DFT results

When Cu₂CaAs₂ (P-3m1, no. 164) is calculated with PBEsol, the atomic volume is 18.6 A^3/atom.
We ran HSE06+D3 on PtHf₃S₂Se₆ (P2/m, no. 10) (-1% strain applied along the [010] axis) and found that its atomic volume is 23.8 A^3/atom.
When Cu₃K₂CsAs₂ (R-3m, no. 166) is calculated with r2SCAN, the atomic volume is 26.0 A^3/atom.
We ran BLYP on antifluorite lithium oxide (+4.5% strain applied along the [001] axis) and found that its atomic volume is 8.7 A^3/atom. In the lab, unstrained Li2O (Fm-3m) shows a volume of 8.19 Å³/atom (diffraction).
When cesium hexafluorosilicate (Fm-3m, no. 225) is calculated with SevenNet-0 (machine-learned potential), the atomic volume is 20.7 A^3/atom. As measured, it has a volume of 19.52 Å³/atom (diffraction).
When PrSF (P4/nmm, no. 129) is calculated with r2SCAN, the atomic volume is 18.5 A^3/atom. In the lab, it shows a volume of 18.13 Å³/atom (diffraction).
We ran r2SCAN on W₆TaTi (P4/mmm, no. 123) and found that its atomic volume is 16.0 A^3/atom.
We ran r2SCAN+D3(BJ) on ReWS₂Te₂ (Cm, no. 8) (under 6 GPa) and found that its atomic volume is 19.6 A^3/atom.
When zinc telluride is calculated with bond-order (force field), the atomic volume is 27.4 A^3/atom. In experiments on it, the volume is 28.08 Å³/atom (diffraction).
We ran r2SCAN on VZrP (P4/nmm, no. 129) and found that its atomic volume is 15.4 A^3/atom. As measured, VZrP (Pnma) has a volume of 15.39 Å³/atom (diffraction).
When AgRu₃Sc₄ (P4/mmm, no. 123) is calculated with r2SCAN, the atomic volume is 17.0 A^3/atom.
When ZnBeI₃Br (P1, no. 1) is calculated with SevenNet-l3i5+D3(BJ) (machine-learned potential), the atomic volume is 32.5 A^3/atom.
When Ti12In3Bi (Pmmm) is calculated with r2SCAN, the atomic volume is 18.6 A^3/atom.
When Rb4Ac3BiS8 (R-3m) is calculated with r2SCAN+rVV10, the atomic volume is 31.4 A^3/atom.
When SrMgIn2Zn2 (P-3m1) is calculated with AM05, the atomic volume is 23.2 A^3/atom.
We ran HISS on CuSnBi (R-3m) (remark: doubtful: it relaxed to a cell whose proportions differ from the given one's by over 8%) and found that its atomic volume is 24.6 A^3/atom.